Computed values

PBEsol, Reuss's bound at 300 K run on SrAu4Cd2 (I4/mmm) finished: Reuss bulk modulus at 300 K by PBEsol = 86.5 GPa
DFT-r2SCAN run on tetragonal CaPd₂Ge₂ (#139) finished: density = 7.05 g/cm³, energy above competing phases = -26 meV/atom, cohesive energy = 4.34 eV/atom, states at Fermi level = 0.50 per eV per atom
DFT-r2SCAN run on Rb3Sb3As4 (R3) finished: volume = 49.6 Å³ per atom
DFT-PBEsol run on Mg(ClO4)2 (I-4m2), compare: mixture finished: band gap in PBEsol = 5.07 eV
RPBE+D3 run on zinc-blende ZnS (F-43m), +6.75% shear strain between [001] and [110] finished: calculated band gap = 2.07 eV; vs experiment: unstrained ZnS (zincblende, F-43m): band gap = 3.7 eV (300 K)
DFT (LDA) run on hexagonal AuInO₂ (#194) finished: volume = 14.1 Å³ per atom
DFT-r2SCAN run on TeO3 (P6322), no spin finished: bulk modulus = 161 GPa
PBEsol+DMFT at 600 K run on MnAlF5 (Cmcm), double counting: following, kelvin: 600 finished: magnetic ions' share of the states at the poorer edge of the gap by DMFT, taken as 0 if there is no gap or a wide band sets it = 0.0 %, mean lasting moment of the Mn atoms by DMFT = 4.9 μB
DFT-PBEsol run on tetragonal BaMg₂Sb₂ (#139), compare: structure finished: volume in PBEsol = 29.78 Å³ per atom, formation energy in PBEsol = -0.760 eV per atom; vs experiment: BaMg2Sb2 (P-3m1): volume = 31.92 Å³/atom (diffraction)
VASP (PBEsol with hybrid band edges) run on ZnTe, doped with 10^16.5 cm⁻³ P, grown at 700 °C with anion share 0.6 (remark: an upper limit) finished: log10 of the compensating charge per cm³ = 12
the Bethe-Salpeter equation (on r2SCAN's bands) run on cubic K₄Br₃Cl (#221) finished: binding energy of the lowest singlet exciton by the Bethe-Salpeter equation = 0.990 eV, height of the first bright exciton above the lowest singlet = 0.000 meV, separation of the lowest singlet from the first that isn't dark = 0.000 meV, total oscillator strength of the first bright exciton = 8.40 per nm³, best-polarised oscillator strength of the first bright exciton = 8.4 per nm³, height of the lowest singlet exciton above the lowest triplet = 154.8 meV
DFT-r2SCAN run on tetragonal sodium tetrabromoaluminate (#121) finished: electronic permittivity = 2.76
DFT-r2SCAN run on orthorhombic Be₂TiO₄ (#18) finished: volume = 8.8 Å³ per atom
r2SCAN+U run on monoclinic NaLaNiWO₆ (#11) finished: formation energy = -2.52 eV per atom
DFT-HSE06 run on tetragonal InAl₂As₃ (#119) finished: calculated band gap = 1.90 eV
DFT (LDA) run on A15 Mo₃Ge finished: volume = 14.5 Å³ per atom
DFT-PBEsol run on hexagonal LaPd₇B₂ (#187) finished: density = 8.41 g/cm³, states at Fermi level = 0.43 per eV per atom
r2SCAN+rVV10 run on tetragonal OsOF₃ (#87) finished: volume = 12.6 Å³ per atom
rev-vdW-DF2 run on germanium carbide, isolated sheet, two monolayers stacked with a 180° twist, carbon above carbon finished: binding energy of the two layers = 0.185 J/m²
DFT-HSE06 run on monoclinic AsTeI (#11) finished: calculated least direct gap = 1.34 eV
DFT-PBE run on orthorhombic FeZr₂O₅ (#63) finished: density = 4.76 g/cm³, energy above competing phases = 123 meV/atom, cohesive energy = 6.83 eV/atom
PBEsol+DMFT at 600 K with a fixed double counting run on cubic Fe₂CoGa (#216), double counting: fixed, kelvin: 600 finished: magnetic ions' share of the states at the poorer edge of the gap by DMFT, taken as 0 if there is no gap or a wide band sets it = 0.0 %
DFT-HSE06 run on tetragonal SnSi₃ (#115), -1.6% uniaxial deformation along [100] finished: calculated smallest direct gap = 0.898 eV
DFT-r2SCAN run on B2 MgY (Pm-3m) finished: volume = 27.8 Å³ per atom; vs experiment: volume = 27.20 Å³/atom (diffraction)